Within DFT-r2SCAN, Ra$_{2}$LaFeO$_{6}$ (Fm$\bar{3}$m, cubic) (remark: not the ground state) is found to have a volume of 15.2 Å³/atom. TmNiC$_{2}$ (Amm2, orthorhombic) was studied in DFT-r2SCAN, where its volume equals 11.6 Å³/atom. When TiB (Pnma) is measured, the volume is 10.67 Å³/atom (diffraction). FeB-type titanium monoboride was studied in DFT-r2SCAN, where its volume equals 10.6 Å³/atom. Within DFT-PBEsol, MgZn$_{2}$S$_{3}$ (Pmn2$_{1}$, orthorhombic) is found to have a volume of 20.3 Å³/atom. WPd$_{2}$ (Immm, orthorhombic) was studied in DFT-r2SCAN, where its volume equals 14.8 Å³/atom. Within DFT-r2SCAN, SrCaP$_{2}$ (P$\bar{6}$2m, hexagonal) is found to have a volume of 26.3 Å³/atom. Within DFT-HSE06, KPt2As2 (I4/mmm) is found to have a volume of 23.6 Å³/atom. Ti$_{2}$Pd$_{5}$Cu (I4/mmm, tetragonal) was studied in GAM, where its volume equals 15.4 Å³/atom. Within DFT-r2SCAN, Zr$_{3}$RuAl$_{3}$Si$_{2}$ (P$\bar{6}$2m, hexagonal) is found to have a volume of 16.9 Å³/atom. When Y2O3 (Ia-3) is measured, the volume is 14.81 Å³/atom (diffraction). monoclinic yttria (C2/m, monoclinic) was studied in DFT-r2SCAN, where its volume equals 13.8 Å³/atom. MgZrCoIr (F-43m) was studied in DFT-r2SCAN, where its volume equals 15.8 Å³/atom. discandium carbide (Sc$_{2}$C) (Cmcm, orthorhombic) was studied in DFT-r2SCAN, where its volume equals 18.2 Å³/atom. Ga$_{2}$Al$_{2}$NAs$_{3}$ (P$\bar{4}$m2, tetragonal) was studied in DFT-PBEsol, where its volume equals 19.5 Å³/atom. Within DFT-r2SCAN, Sn2TaSe4Te2 (C2/m) is found to have a volume of 29.6 Å³/atom. Y$_{5}$Th$_{2}$Ir$_{6}$ (I4/mmm, tetragonal) was studied in DFT-r2SCAN, where its volume equals 21.9 Å³/atom. Within BEEF-vdW, Mn$_{4}$CdGaC$_{2}$ (P$\bar{6}$m2, hexagonal) is found to have a volume of 12.1 Å³/atom.